Computed values

Formula	Space group	Case	Method	Remark	Result	measured
Sr2Cr3O8	P-1, No. 2	(010) slab, top layer O, then O and Sr, from the bulk band edges	r²SCAN+U	-	surface electron affinity 3.93 eV	-
La3In2	P4/mbm, No. 127	-	r2SCAN meta-GGA	-	mean Bader charge (La) 1.03 e; mean Bader charge (In) -1.54 e	-
La2In	Cmcm, No. 63	-	r2SCAN meta-GGA	-	mean Bader basin volume (La) 29.1 Å³; mean Bader basin volume (In) 37.1 Å³	-
Pd8AlSn2	Immm	-	r2SCAN meta-GGA	-	absorption of a small sphere in water (400 to 700 nm) 20 μm²/μm³; absorption of a small sphere in water (700 to 1350 nm) 4.5 μm²/μm³	-
La5S4Br	R-3m	-	r²SCAN+rVV10	-	calculated band gap 0.00 eV	-
Mg2MnTaO6	P21/m	-	r²SCAN+U	-	field gradient Vzz (Mn) -3.55 ×10²¹ V/m²; field gradient's asymmetry (Mn) 0.68; quadrupole coupling size (Mn) 28.4 MHz; highest NQR line (Mn) 7.91 MHz; field gradient Vzz (Ta) -25.6 ×10²¹ V/m²; field gradient's asymmetry (Ta) 0.82	-
MgZnSe2	Pmc21, No. 26	V_{Mg} center	r²SCAN+rVV10 with HSE06 band edges	-	zero phonon line (electron capture at charge -1) 1.48 eV; relaxation energy (electron capture at charge -1) 0.42 eV; mean phonon energy (electron capture at charge -1) 24 meV; lower bound on the Huang Rhys factor (electron capture at charge -1) 17.5; classical barrier to nonradiative capture (electron capture at charge -1) 0.69 eV; emission peak if radiative (electron capture at charge -1) 1.07 eV	-
NaVCl6	R-3, No. 148	-	DD-PBE0	-	calculated band gap 2.52 eV	-
Sr2NiPdP2	P-6m2, No. 187	-	r2SCAN meta-GGA	-	shear modulus 39.6 GPa; Young's modulus 102 GPa; Poisson ratio 0.29; density 5.29 g/cm³; hydrostatic bulk modulus 79.9 GPa; universal anisotropy index 0.16	-
RbGaUBr6	P-31c, No. 163	-	r²SCAN+U	-	energy above hull 107 meV/atom; density 3.93 g/cm³	-
ScIn2N3	P-3m1, No. 164	(0001)-plane biaxial strain: -0.75%	DFT (PBEsol)	doubtful	mean electronic relative permittivity 9.473; long-wavelength refractive index (mean over directions) 3.078	-
Ta5Zn	Cmmm, No. 65	-	r2SCAN meta-GGA	-	interband ε2 (0.5 eV) 92; interband ε2 (0.75 eV) 54; interband ε2 (1 eV) 37; interband ε2 (1.25 eV) 34; interband ε2 (1.5 eV) 28; interband ε2 (2 eV) 27	-
tetragonal silver indium diselenide	-	V_{Ag} migration, ion charge: 1, path: the easiest	r²SCAN+rVV10 on a learned potential's paths	-	migration barrier 0.53 eV	-
V5Pt	Cmmm, No. 65	-	MACE-MPA-0 (machine-learned potential)	-	lowest optical phonon at the zone centre (negative if imaginary) 110.2 cm⁻¹	-
Ag3AuTe2	P-1	-	r²SCAN+rVV10	-	shear modulus 13.3 GPa; Young's modulus 35.2 GPa; Poisson ratio 0.33; density 9.24 g/cm³; hydrostatic bulk modulus 22.3 GPa; universal anisotropy index 4.9	Ag3AuTe2 (cubic petzite, I4132): bulk modulus 52 GPa (powder, high-pressure XRD); Ag3AuTe2 (petzite, I4132): density 8.925 g/cm³ (natural mineral, specific gravity)
Mg2Rh3Sn2	R-3m, No. 166	-	r2SCAN meta-GGA	-	nearest neighbours (Rh–Sn) 2.62 Å; nearest neighbours (Mg–Rh) 2.75 Å	-
SmAuAs2	Pnma, No. 62	-	r2SCAN meta-GGA	-	volume 21.4 Å³/atom	-
Ca4CeN4	C2/m, No. 12	T = 300 K	r2SCAN meta-GGA	-	lattice thermal conductivity within one 100 nm grain (a) 2.5 W/(m K); lattice thermal conductivity within one 100 nm grain (b) 4.5 W/(m K); lattice thermal conductivity within one 100 nm grain (c) 2.2 W/(m K)	-
ErZrSb	I4/mmm, No. 139	-	r2SCAN meta-GGA	-	reflectance (450 nm) 42 %; reflectance (550 nm) 42 %; reflectance (633 nm) 43 %; reflectance (650 nm) 43 %	-
TiCoGa4Al	P4/mmm, No. 123	(101) slab, spin polarisation off	r²SCAN+rVV10	-	surface energy 1.59 J/m2	-
Mg5PtZn4	P4/mmm, No. 123	-	r2SCAN meta-GGA	-	volume 16.9 Å³/atom	-
NaBaSn	Imm2, No. 44	Cu_{i} center	a hydrogen-like model (on r²SCAN's band mass)	a hydrogen-like estimate	defect's acceptor level, above the valence-band top 0.02 eV; defect's deepest level, from the nearer band edge 0.02 eV	-
AgCuGa2Te2Se2	C2, No. 5	N_{Te} center	HSE06 hybrid DFT	-	transition level above valence band (0/-1) 0.04 eV; transition level below conduction band (0/-1) 1.15 eV	-
Mg4Zn3	P63/m	-	r2SCAN meta-GGA	-	volume 18.1 Å³/atom	-
TaRhIr2	P4/mmm, No. 123	-	DFT (PBEsol)	-	formation energy -0.68 eV/atom	-
BaGaSbF	P4/nmm, No. 129	-	r²SCAN+rVV10	-	states at the Fermi level 0.17 per eV per atom	-
NiPdAg	P4/nmm, No. 129	-	r2SCAN meta-GGA	-	states at the Fermi level 0.54 per eV per atom	-
La3Ni2B2N3	I4/mmm, No. 139	-	r2SCAN meta-GGA	-	bulk modulus 153 GPa	-
Rb3WO3F3	R3	As substituting for O, 1 in 9	optB88-vdW	doubtful: it includes the strain energy of another functional's geometry	substitution energy 6.10 eV	-
CsNaFe2Br8	P-1, No. 2	-	r²SCAN+U+rVV10	-	electrons per atom (filled shells, Cs 5p) 6.0; band centre from the valence band top (filled shells, Cs 5p) -6.71 eV; electrons per atom (filled shells, Fe 3d) 5.9; band centre from the valence band top (filled shells, Fe 3d) -5.43 eV; electrons per atom (filled shells, Br 4p) 5.5; band centre from the valence band top (filled shells, Br 4p) -1.36 eV	-
Na3Pr2TmSe6	C2/m	-	r²SCAN+rVV10	-	electron mass (along a) 0.46 m_e; electron mass (along b) 0.46 m_e; electron mass (normal to the ab plane) 0.64 m_e	-
CrIr	P4/mmm, No. 123	(101) slab, 10.7 Å thick film	LDA (VWN)	doubtful: it includes the strain energy of another functional's geometry	surface energy 2.97 J/m2	-